Sr3In4Al2 [C2/m] by r2SCAN => bare intraband plasma frequency ħω_p 2.66 eV, smallest principal Drude plasma energy ħω_p 1.98 eV, lowest plasmon frequency 11.17 eV, solar absorptance of an opaque sample 44 %, luminous transmittance of a 10 nm thick film 18 %, hyperbolic window width 0.00 eV
K4SmHo3Se8 [R-3m, rhombohedral] by r2SCAN+rVV10 => average electron effective mass 0.55 mₑ
B19 VPt [Pmma], +3.6% uniaxial strain along [100] by TM => V/N 14.2 Å3/atom [measured: unstrained VPt (P4/mmm): volume = 14.08 Å³/atom (diffraction)]
Sm4Si2O7S3 [I41/amd], at 300 K by r2SCAN => lattice thermal conductivity (kL) 1.4 W m-1 K-1, phonon thermal conductivity of the isotopically pure crystal 1.4 W m-1 K-1, lattice thermal conductivity at a crystallite size of 100 nm 1.2 W m-1 K-1, phononic thermal diffusivity 0.66 mm²/s, constant-volume heat capacity 2.07 MJ/(m³ K), heat-capacity-weighted anharmonic linewidth-to-frequency ratio in percent 3.0
Y3Rh2Sn [P4/mmm, tetragonal] by r2SCAN => C11 139 GPa, C12 64.8 GPa, C13 68.3 GPa, C33 127 GPa, C44 32.2 GPa, C66 25.1 GPa
Pd8Bi2S [Immm, orthorhombic] by r2SCAN => real part of the relative permittivity at 633 nm -5.4, imaginary part of the dielectric function at 633 nm 21
Nb10Sn7 [P-31m, trigonal] by r2SCAN => C_abs/V of a small sphere in water (400–700 nm) 14 μm²/μm³, C_abs/V of a small sphere in water (700–1350 nm) 5.2 μm²/μm³
YSc3Rh2 [Pmc2_1, orthorhombic] by r2SCAN => bare intraband plasma frequency ħω_p 1.99 eV, smallest principal Drude plasma energy ħω_p 1.76 eV, lowest plasmon frequency 12.09 eV, solar absorptance of an opaque sample 47 %, luminous transmittance of a 10 nm thick film 29 %, hyperbolic window width 0.00 eV
Y3AgSiSe7 [P6_3, hexagonal] by r2SCAN shifted to the HSE06 gap => refractive index perpendicular to the c axis at 589 nm 3.03, refractive index n in the crystallographic c direction at λ = 589 nm 2.96
hafnium tantalum silicon oxide glass (Ta/(Hf+Ta+Si) = 0.12, Si/(Hf+Ta+Si) = 0.05) by r2SCAN+rVV10 (remark: a learned potential made the glass) => gravimetric density 8.947 g/cm^3, modulus of elasticity in tension 142.765 GPa, mean number of nearest neighbours around a cation 6.264, mean nearest-neighbour bond distance 2.081 angstrom, formation energy -3.599 eV/atom
Cr2Ru3Ir3 [Fmmm, orthorhombic] by TASK (remark: doubtful) => net spin moment 0.29 μ_B/atom
CuGaS2 [Pmn21], electrons by r2SCAN + spin-orbit coupling (remark: The undoped crystal's own electrons and holes change the coefficient by 10 μV/K or more up to 10¹⁸ per cm³ at 300 K, up to 10¹⁹ at 600 K and up to 10¹⁹ at 900 K, and the second set's often at heavier doping and lower temperature too. Those values hang on the gap, and on giving electrons and holes the same relaxation time. r2SCAN can close a real gap. HSE06 gives these bands a gap of 0.73 eV) => thermopower at 600 K for a doping level of 1e+18 cm⁻³ -35 uV/K, thermopower at 600 K for a doping level of 1e+19 cm⁻³ -69 uV/K, thermopower at 600 K for a doping level of 1e+20 cm⁻³ -71 uV/K
CoSi3P3 [P21], (102) surface, ending in Si over P, from the bulk band edges by HSE06 => E_vac − E_CBM 4.20 eV
La5C2Cl9 [P-1] by r2SCAN => me* (DOS) 3.1 mₑ, effective conduction band density of states (300 K) 1.4e+20 cm^-3, energy separation between the two lowest conduction bands 0.07 eV, hole effective mass mh* 15 mₑ, valence-band density-of-states effective mass 13 mₑ, Nv at 300 K 1.1e+21 cm^-3
La2PSb [R-3m, rhombohedral] by GAM => V/N 32.2 Å3/atom
hexagonal close-packed Zn by RPBE, Reuss's bound, as under hydrostatic pressure => bulk modulus 46 GPa [measured: bulk modulus = 72 GPa (293 K)]
ScMn6GaGe5 [P-6m2, hexagonal] by r2SCAN => shear elastic modulus 92 GPa, modulus of elasticity in tension 224 GPa
Ba2Cd2Sb3 [C2/m] by r2SCAN+rVV10 (remark: may be too low, without LO-TO splitting) => upper limit of the phonon spectrum 177 1/cm
MgCr4Se8 [F-43m, cubic] by r2SCAN => Cr 3d electron count per atom (filled states) 4.7, centre of gravity of the occupied Cr 3d states with respect to the Fermi energy -2.08 eV, Se 4p electron count per atom (filled states) 4.6, centre of gravity of the occupied Se 4p states with respect to the Fermi energy -2.65 eV
Hf2PbC MAX phase by r2SCAN+SOC => near-Fermi-level density of states (DOS, window half-width ≈ 0.2 eV) 0.360 states/eV per atom
GaSb0.0625P0.9375–Ga0.125Al0.875P heterointerface, (110) orientation, at the in-plane lattice constant of Al0.3125Ga0.6875P by HSE06 + spin-orbit coupling => conduction band offset ΔEc (positive if lower in GaSb0.0625P0.9375) -0.465 eV, valence band offset ΔEv (positive if lower in Ga0.125Al0.875P) 0.779 eV, calculated band gap Eg of GaSb0.0625P0.9375 1.898 eV, calculated band gap Eg of Ga0.125Al0.875P 2.212 eV
CrCo3Ni4 [I4/mmm, tetragonal] by r2SCAN => Cr 3d electron count per atom (filled states) 5.2, centre of gravity of the occupied Cr 3d states with respect to the Fermi energy -2.15 eV, Co 3d electron count per atom (filled states) 7.7, centre of gravity of the occupied Co 3d states with respect to the Fermi energy -2.84 eV, Ni 3d electron count per atom (filled states) 8.8, centre of gravity of the occupied Ni 3d states with respect to the Fermi energy -2.38 eV
rock-salt SrTe [Fm-3m, cubic] by r2SCAN+rVV10 => splitting of the top two valence bands 0.00 eV
Fe6CoSi [P4/mmm, tetragonal] by r2SCAN => enthalpy of formation -0.15 eV/atom